Calculated properties

We ran SevenNet-0 (machine-learned potential) on Ru5Pt3 (C2/m) and found that its bulk modulus is 291 GPa.
We ran DFT-PBEsol on Ta4NiAl (I422) and found that its bulk modulus is 206 GPa.
We ran DFT-r2SCAN on GeAs (germanium monoarsenide) (C2/m) and found that its bulk modulus is 20 GPa.
When Pt6AuMn (Fm-3m) is calculated with DFT-PBEsol (remark: not the ground state), the bulk modulus is 247 GPa.
We ran BEEF-vdW on KBa2O6I (Fm-3m) and found that its bulk modulus is 69 GPa.
When Ba2CaBi2 (Ibam) is calculated with r2SCAN+rVV10, the bulk modulus is 27 GPa.
We ran DFT-r2SCAN on PdHf3O8 (Pnc2) and found that its bulk modulus is 165 GPa.
We ran DFT-r2SCAN on Y2O3 (yttrium sesquioxide) (R-3c) and found that its bulk modulus is 148 GPa. In experiments on Y2O3 (C-type cubic bixbyite, Ia-3), the bulk modulus is 147 GPa (powder, high-pressure XRD).
We ran DFT-PBEsol on CsYTe2 (R3m) and found that its bulk modulus is 30 GPa.
We ran DFT-r2SCAN on Mg6Zn5In (P2/m) and found that its bulk modulus is 54 GPa.
When InSbS (C2/m) is calculated with r2SCAN+rVV10, the bulk modulus is 20 GPa.
When Sc2In3GaN6 (C2/m) is calculated with DFT-PBEsol, the bulk modulus is 193 GPa.